potassium uranium molybdenum oxide (K2U2MoO10) (space group P2_1/c, #14)
functional: r2SCAN
average volume per atom: 17 Å3/atom
observed: volume 17.03 Å³/atom (diffraction)

C18H10F8 (space group P-1, #2)
functional: r2SCAN+rVV10 shifted to the HSE06 gap
calculated optical absorption onset relative to E_g: 0.06 eV
absorption threshold for vertical transitions at α = 10 μm⁻¹: 2.78 eV
α at 589 nm (direct transitions only): 0.00 per μm

copper gold germanide (Cu8Au2Ge) (space group C2/m, #12)
functional: r2SCAN
3d-projected local density of states at the Fermi level per eV per copper atom: 0.11
5d-projected local density of states at the Fermi level per eV per gold atom: 0.084
4s-projected local density of states at the Fermi level per eV per germanium atom: 0.061
4p-projected local density of states at the Fermi level per eV per germanium atom: 0.70

calcium nickel iron nitride (Ca2NiFeN2) (space group Pmmm, #47)
functional: r2SCAN
total magnetic moment per atom: 0.0 μB per atom

In3AlN3P (space group P3m1, #156), (11-20) slab, 7.1 Å slab
functional: CHGNet 0.3.0 (machine-learned potential)
specific surface energy: 0.4 J m⁻²

Zr-Au-Al compound Zr3Au2Al (space group Fd-3m, #227)
functional: r2SCAN
CIE 1976 lightness: 78
colour coordinate b*: 9
C*: 9

Zn-Ga-Al compound Zn4GaAl4 (space group I4/mmm, #139)
functional: r2SCAN
⟨V_Bader⟩(Zn): 15.9 Å3
⟨V_Bader⟩(Ga): 18.9 Å3
⟨V_Bader⟩(Al): 14.3 Å3

ZrSnSeS3 (space group Pmn2_1, #31)
functional: r2SCAN+rVV10
calculated band-gap energy: 0.3 eV

yttrium cobalt iridium silicide (Y2CoIr3Si4) (space group P-4m2, #115)
functional: r2SCAN
density of states at the Fermi level: 0.51 per eV per atom

Mg5NbO6 (space group C2/m)
functional: PBEsol
remark: doubtful: a missing or small moment may come from starting with too little spin, or none
softest optical mode frequency at q = 0 (negative if unstable): 225.0 cm^-1

rubidium lithium thorium oxide (Rb2Li2ThO4) (space group C2/m, #12)
functional: PBEsol
static k value: 11

Sc-Pd-Zn compound ScPdZn2 (space group Cmcm, #63)
functional: r2SCAN
real part ε_1 of the complex permittivity for 633 nm light: -4.7
imaginary permittivity ε″ at 633 nm: 17

rubidium copper zirconium sulfide (RbCuZrS3) (space group Cmcm, #63)
functional: optB86b-vdW
formation energy: -1.4 eV/atom

mercury cadmium oxide (HgCd3O4) (space group Pmmm, #47), uniaxially strained by +3% along [010]
functional: PBEsol
softest optical mode frequency at q = 0 (negative if unstable): 72.29 cm^-1

sodium neptunium zirconium sulfide (Na4Np3ZrS8) (space group R-3m, #166)
functional: r2SCAN
electric field gradient V_zz at Zr: -1.23 ×10²¹ V/m²
zirconium electric field gradient (EFG) asymmetry parameter: 0.00
magnitude of the Zr quadrupole coupling constant: 5.23 MHz
highest NQR transition frequency for Zr: 1.57 MHz

Fe-Co-Ga compound FeCo3Ga2 (space group P4/mmm, #123), (101) slab, 5.4 Å slab
functional: HISS
calculated band-gap energy: 0.0 eV